First-principles data

formula; symmetry; case; observed; functional; result
orthorhombic InGa2P3; Cmc2_1, #36; temperature: 300; -; r²SCAN+rVV10; κL along c at 300 K (r2SCAN-BTE) 46.49 W/m-K
chalcopyrite copper indium telluride; -; temperature: 300; thermal conductivity = 5.4 W/(m K) (300 K); r²SCAN+rVV10; κL along c at 300 K (r2SCAN-BTE) 8.08 W/m-K
tetragonal CdIn2SnP4; P-42m, #111; temperature: 300; -; r²SCAN+rVV10; κL along c at 300 K (r2SCAN-BTE) 26.98 W/m-K
B1 aluminum nitride; -; temperature: 300, grain: 2; AlN (phase not stated): thermal conductivity = 181 W/(m K) (ceramic, sintered with 8% YF3, yttrium aluminate second phase); r2SCAN; κL along c at 300 K (r2SCAN-BTE) 75.31 W/m-K
tetragonal CuZn2GaS4; I-4, #82; temperature: 300; -; r²SCAN+rVV10; κL along c at 300 K (r2SCAN-BTE) 17.22 W/m-K
chalcopyrite GaAlP2; -; temperature: 300; -; r2SCAN; "κL along c at 300 K (r2SCAN-BTE) 46.64 W/m-K; r2SCAN gain in phonon thermal conductivity at 300 K with all elements monoisotopic 1.9 %"
orthorhombic SrZn2O3; Cmc2_1, #36; temperature: 300; -; r2SCAN; κL along c at 300 K (r2SCAN-BTE) 5.18 W/m-K
garnet-type La3Sc2Ga3O12; -; temperature: 300; -; r2SCAN; κL along c at 300 K (r2SCAN-BTE) 6.78 W/m-K
rhombohedral ZnAl2Si4P2S; R3m, #160; temperature: 300, grain: 20; -; r2SCAN; κL along c at 300 K (r2SCAN-BTE) 9.77 W/m-K
tetragonal Zr2Co2SnTe; P-4m2, #115; temperature: 300; -; r²SCAN+rVV10; κL along c at 300 K (r2SCAN-BTE) 20.81 W/m-K
rhombohedral InSiS3; R-3, #148; temperature: 300; -; r²SCAN+rVV10; κL along c at 300 K (r2SCAN-BTE) 2.22 W/m-K
tetragonal MgAl2SiP4; I-4, #82; temperature: 300; -; r²SCAN+rVV10; κL along c at 300 K (r2SCAN-BTE) 38.94 W/m-K